{"compound": "CdxMn1−xSe (x = 0.5)", "space_group": "P6_3mc", "system": "chemically disordered alloy", "method": "HSE06", "calculated electronic band gap [eV]": 2.29}
{"compound": "AgHgBr2Cl", "space_group": "P2_1/m", "method": "r2SCAN+rVV10", "atomic volume [Å^3/atom]": 27.6}
{"compound": "EuCu2Sb2", "space_group": "P4/nmm", "method": "r2SCAN", "maximum sphere-projected spin moment [Bohr magnetons]": 6.87, "experimental value": "ordered moment = 7.08 μB (for Eu, 0.4 K, neutron powder diffraction)"}
{"compound": "PbEuZr2O6", "space_group": "Imm2", "method": "r2SCAN+U", "avg. spin mag. moment per Eu (own + induced) [Bohr magnetons]": 6.99}
{"compound": "MgSc2SnO6", "space_group": "R3", "method": "r2SCAN", "hole effective mass in the ab plane [mₑ]": 4.5, "effective hole mass along the crystallographic c axis [mₑ]": 4.9}
{"compound": "Ag8Au2Sn", "space_group": "C2/m", "method": "r2SCAN", "rigidity modulus [GPa]": 25.0, "modulus of elasticity [GPa]": 69.5, "negative ratio of transverse to axial strain": 0.39, "density [g/cm³]": 11.6, "K [GPa]": 104, "universal anisotropy factor AU": 1.5}
{"compound": "AuSeBr", "space_group": "Pnma", "method": "r2SCAN+rVV10", "VB1–VB2 splitting [eV]": 0.30}
{"compound": "Sc8SnS4", "space_group": "I4/m", "method": "r2SCAN", "avg. Bader charge (Sc) [e]": 1.19, "avg. Bader charge (Sn) [e]": -2.11, "avg. Bader charge (S) [e]": -1.85}
{"compound": "PbCuOsO5", "space_group": "C2/c", "method": "r2SCAN+U", "formation energy from the elements [eV atom⁻¹]": -1.13}
{"compound": "Ti5MoIr6", "space_group": "Immm", "method": "r2SCAN", "formation energy from the elements [eV atom⁻¹]": -0.89}
{"compound": "NiMn2Te4", "space_group": "C2/m", "method": "r2SCAN", "unsigned on-site spin magnetic moment (Ni, w/ SOC) [Bohr magnetons]": 0.96, "unsigned on-site spin magnetic moment (Mn, w/ SOC) [Bohr magnetons]": 4.00, "unsigned on-site spin magnetic moment (Te, w/ SOC) [Bohr magnetons]": 0.15, "net spin moment μS from a spin-orbit calculation [μB per formula unit]": 6.41}
{"compound": "CaHgPoTe", "space_group": "R3m", "system": "spin polarization neglected", "method": "r2SCAN+rVV10", "atomic volume [Å^3/atom]": 31.6}
{"compound": "IrPd3Ge4", "space_group": "Pm", "method": "r2SCAN", "imaginary part of the interband dielectric function at 0.5 eV": 48, "imaginary part of the interband dielectric function at 0.75 eV": 32, "imaginary part of the interband dielectric function at 1 eV": 21, "imaginary part of the interband dielectric function at 1.25 eV": 24, "imaginary part of the interband dielectric function at 1.5 eV": 24, "imaginary part of the interband dielectric function at 2 eV": 21}
{"compound": "Mg4Pd5Ag", "space_group": "P4/mmm", "method": "r2SCAN", "remark": "elastically unstable", "density [g/cm³]": 7.78}
{"compound": "BiCu3S4", "space_group": "Pmn2_1", "method": "r2SCAN", "density of states at the Fermi energy [per eV per atom]": 0.78}
{"compound": "zircon-type ScAsO4", "space_group": "I41/amd", "system": "interstitial H", "method": "r2SCAN with HSE06 band edges", "remark": "further charges may be stable", "zero-phonon transition energy for hole capture by the q = -1 defect [eV]": 4.32, "relaxation energy E_rel (hole capture, initial charge -1) [eV]": 2.83, "mean energy of the phonons coupled to hole capture by a centre of charge -1 [meV]": 51, "S (Huang–Rhys, lower bound) for h⁺ capture at q = -1": 55.0, "classical nonradiative hole-trapping barrier (defect charge -1 before capture) [eV]": 0.20, "emission maximum assuming radiative hole capture by a center of charge -1 [eV]": 1.49}